Simulation summary

harmonic phonons (r²SCAN, with PBEsol+U's Born charges) predicts that Al3CuLa4O12 [#2] has a lowest zone-center optical phonon frequency from r2SCAN (imaginary modes shown as negative) of 39 cm^-1, a largest vibrational wavenumber at the Brillouin-zone centre (r2SCAN, LO shift omitted) of 740 cm^-1, a softest cell-doubling zone-boundary phonon in r2SCAN (imaginary frequencies given as negative) of 68 cm^-1, a r2SCAN most negative phonon frequency (0 if no imaginary modes) of 0 cm^-1, an ω_max (r2SCAN) of 740 cm^-1 and a first moment of the normalized r2SCAN phonon density of states of 352 cm^-1.

r²SCAN with HSE06 band edges gives an Y vacancy (V(Y)) in Y6SeO12 [#148] an unpaired electron count at charge +3 of 2, an unpaired electron count at charge +2 of 1, an unpaired electron count at charge +1 of 0.00, an unpaired electron count at charge 0 of 1, an unpaired electron count at charge -1 of 0.00 and an unpaired electron count at charge -2 of 1.

r²SCAN+rVV10 predicts that IrCuRb2Cl6 [#164] has a mh* (ab plane) of 15 m_0.

r²SCAN+rVV10 predicts that C13H18BrNO2 [P-1] has a second-order elastic constant C24 of -0.9 GPa, a second-order elastic constant C25 of -1.7 GPa, a second-order elastic constant C26 of -1.4 GPa, a second-order elastic constant C34 of -0.6 GPa, a second-order elastic constant C35 of 8.6 GPa and a second-order elastic constant C36 of 2.2 GPa.

r2SCAN meta-GGA gives silver tetrafluoroaurate [#140] a me* in the ab plane of 3.5 m_0 and an electron mass parallel to the c-axis of 1.0 m_0.

r2SCAN meta-GGA predicts that the (100) surface of half-Heusler TiPtGe [F-43m] (ending in Pt over TiGe, from the bulk band edges) has a VBM depth below vacuum of 5.1 eV.

r2SCAN meta-GGA gives calcium stannate [#74] a band gap pressure coefficient of 65.4 meV/GPa, a computed band-gap deformation potential dE_g/d ln V of -10.9 eV, a computed aV (lowest direct gap) of -9.66 eV and a bulk modulus −V(∂P/∂V) of 168 GPa. In the lab, CaSnO3 (Pnma) shows a bulk modulus of 162.6 GPa (single crystal, single-crystal X-ray diffraction under pressure).

r²SCAN+rVV10 predicts that Dy2BaSe4 [#62] has an a-axis hole effective mass of 0.35 m_0, a hole effective mass along the c axis of 1.4 m_0 and a mh* along b of 2.0 m_0.